We ran harmonic phonons (r2SCAN+U, with PBEsol+U's Born charges) on SrFeTeO6 (C2) and found that its ω_upper/ω_lower of the lowest-lying phonon gap (r2SCAN+U, 1 if none) is 1.03, its zero-point energy (r2SCAN+U) is 68.4 meV per atom, its S_vib (298 K, r2SCAN+U) is 176.4 J/(mol K) and its harmonic isochoric heat capacity at 298 K from r2SCAN with a Hubbard U correction is 168.3 J/(mol K). When Ba3Fe2O6 (I4/mmm, no. 139) is calculated with harmonic phonons (r2SCAN+U, with PBEsol+U's Born charges), the ω_upper/ω_lower of the lowest-lying phonon gap (r2SCAN+U, 1 if none) is 1.11, the zero-point energy (r2SCAN+U) is 49.0 meV per atom, the S_vib (298 K, r2SCAN+U) is 278 J/(mol K) and the harmonic isochoric heat capacity at 298 K from r2SCAN with a Hubbard U correction is 234 J/(mol K). When Co2As2O5 (Pccn, no. 56) is calculated with harmonic phonons (r2SCAN+U, with PBEsol+U's Born charges), the ω_upper/ω_lower of the lowest-lying phonon gap (r2SCAN+U, 1 if none) is 1.1, the zero-point energy (r2SCAN+U) is 58.9 meV per atom, the S_vib (298 K, r2SCAN+U) is 197.1 J/(mol K) and the harmonic isochoric heat capacity at 298 K from r2SCAN with a Hubbard U correction is 180.0 J/(mol K). When orthorhombic Fe2Mo3O12 is calculated with harmonic phonons (r2SCAN+U, with PBEsol+U's Born charges), the ω_upper/ω_lower of the lowest-lying phonon gap (r2SCAN+U, 1 if none) is 1.86, the zero-point energy (r2SCAN+U) is 71.5 meV per atom, the S_vib (298 K, r2SCAN+U) is 366 J/(mol K) and the harmonic isochoric heat capacity at 298 K from r2SCAN with a Hubbard U correction is 314 J/(mol K). We ran harmonic phonons (r2SCAN+U, with PBEsol+U's Born charges) on Ba3Cu2O5 (Immm, no. 71) and found that its ω_upper/ω_lower of the lowest-lying phonon gap (r2SCAN+U, 1 if none) is 1, its zero-point energy (r2SCAN+U) is 43.0 meV per atom, its S_vib (298 K, r2SCAN+U) is 278 J/(mol K) and its harmonic isochoric heat capacity at 298 K from r2SCAN with a Hubbard U correction is 221 J/(mol K). When magnesiochromite (MgCr2O4) is calculated with harmonic phonons (r2SCAN+U, with PBEsol+U's Born charges), the ω_upper/ω_lower of the lowest-lying phonon gap (r2SCAN+U, 1 if none) is 1.08, the zero-point energy (r2SCAN+U) is 78.7 meV per atom, the S_vib (298 K, r2SCAN+U) is 95.2 J/(mol K) and the harmonic isochoric heat capacity at 298 K from r2SCAN with a Hubbard U correction is 123.2 J/(mol K). Measurements on MgCr2O4 (Fd-3m) find a standard entropy of 118 J/(mol K) (polycrystal, 298.15 K, low-temperature calorimetry) and a heat capacity of 126.8 J/(mol K) (298 K). When BiFe(BO3)2 (R-3, no. 148) is calculated with harmonic phonons (r2SCAN+U, with PBEsol+U's Born charges), the ω_upper/ω_lower of the lowest-lying phonon gap (r2SCAN+U, 1 if none) is 1.28, the zero-point energy (r2SCAN+U) is 92.6 meV per atom, the S_vib (298 K, r2SCAN+U) is 173 J/(mol K) and the harmonic isochoric heat capacity at 298 K from r2SCAN with a Hubbard U correction is 163 J/(mol K). When Cr3O5 (C2/c, no. 15) is calculated with r2SCAN+U, harmonic, the ω_upper/ω_lower of the lowest-lying phonon gap (r2SCAN+U, 1 if none) is 1, the zero-point energy (r2SCAN+U) is 77.9 meV per atom and the S_vib (298 K, r2SCAN+U) is 108.0 J/(mol K).